calcium vanadium oxide CaV₂O₆ (space group C2/m) by hybrid DFT (HSE06) => electronic permittivity 3.50, refractive index 1.87, birefringence 0.175, reflectance below the gap 0.092, electronic polarisability 13.8 Å³ per formula unit
Re₃S₂Se₄Te₂W (space group Pm) by r2SCAN+rVV10 => energy of formation -0.24 eV per atom
Rb4PuF10 (space group P4/m) by DFT (r2SCAN) => electron mass (along c) 5.0 m_e
Rb2CdTiS4 (space group Pmmn) by r2SCAN+rVV10 => energy of formation -1.33 eV per atom
titanium platinum gold carbide Ti₅Pt₂AuC₄ (space group P3̄m1) by DFT (r2SCAN) => shear modulus 105 GPa, Young's modulus 272 GPa
AgCdCuS₄Si (space group I4̄) by DFT (r2SCAN) => hole mass (in the ab plane) 1.2 m_e, hole mass (along c) 1.4 m_e
ScCo4Zn (space group F-43m) by DFT (r2SCAN) => mean Bader charge (Sc) 1.53 e, mean Bader charge (Co) -0.40 e, mean Bader charge (Zn) 0.07 e
NiTeO3 (space group Pnma) by HSEsol => computed least direct gap 3.75 eV, density 6.95 g/cm³, energy above competing phases 41 meV/atom
hexagonal Pt₂Si by DFT (r2SCAN) => volume 14.6 Å³ per atom [lab value: Pt2Si (I4/mmm): volume 15.49 Å³/atom (diffraction)]
B₆ClK₃O₁₀ (space group R3m) by r2SCAN+rVV10 => energy of formation -2.60 eV per atom
MnCo₃Ga₂ intermetallic (space group P3̄m1) by DFT (r2SCAN) => bulk modulus 175 GPa
CrMnZn (space group Imm2) by DFT (r2SCAN) => quadrupole coupling size (Mn) 10.8 MHz, highest NQR line (Mn) 3.05 MHz, field gradient Vzz (Zn) -3.87 ×10²¹ V/m², field gradient's asymmetry (Zn) 0.15, quadrupole coupling size (Zn) 11.4 MHz, highest NQR line (Zn) 3.41 MHz
ordered Rb₂Sn₀.₅Si₀.₅Se₃ (space group P1) by r2SCAN+rVV10 shifted to the HSE06 gap => refractive index at long wavelengths 2.06, electronic permittivity 4.25, refractive index at 589 nm 2.17, birefringence at long wavelengths 0.126, birefringence at 589 nm 0.152, Abbe number 12
As₄HfNi₄TiZr (space group Pm) by DFT (r2SCAN) => states at the Fermi level per eV per atom of its element (Hf 5d) 0.27, states at the Fermi level per eV per atom of its element (Zr 4d) 0.30, states at the Fermi level per eV per atom of its element (Ti 3d) 0.63, states at the Fermi level per eV per atom of its element (Ni 3d) 0.22, states at the Fermi level per eV per atom of its element (As 4s) 0.007, states at the Fermi level per eV per atom of its element (As 4p) 0.078
bismuth nickel indium oxide BiNi₂InO₆ (space group R3) by r2SCAN+U => computed non-polar reference's band gap 0.47 eV
Na₃O₃Sb (space group I4̄3m), cerium substitutional on sodium by r2SCAN with HSE06 band edges => transition level below conduction band (+3/+2) 3.80 eV, transition level above valence band (+2/+1) 2.08 eV, transition level below conduction band (+2/+1) 2.01 eV, transition level above valence band (+1/0) 2.35 eV, transition level below conduction band (+1/0) 1.74 eV